DFT results

Calculations on TbTe (Fm-3m) with r2SCAN+rVV10 (remark: 4f levels left out) yield an E_hull of 33 meV/atom, a total density of states (TDOS) at EF of 0.53 per eV per atom, a γ_band of 2.50 mJ/(mol K²), a density of 8.24 g cm⁻³ and a formation energy with SOC of -1.560 eV/atom. Experimentally, it has a formation enthalpy of -340 kJ/mol (powder, 298 K, EMF of concentration cells).

With r2SCAN, we obtain for tetragonal Sr2MnCu3Ge4 (P-4m2, no. 115) an E_hull of 39 meV/atom, a crystal binding energy relative to isolated atoms of 3.80 eV/atom, a total density of states (TDOS) at EF of 0.32 per eV per atom, a γ_band of 7.6 mJ/(mol K²) and a density of 6.25 g cm⁻³.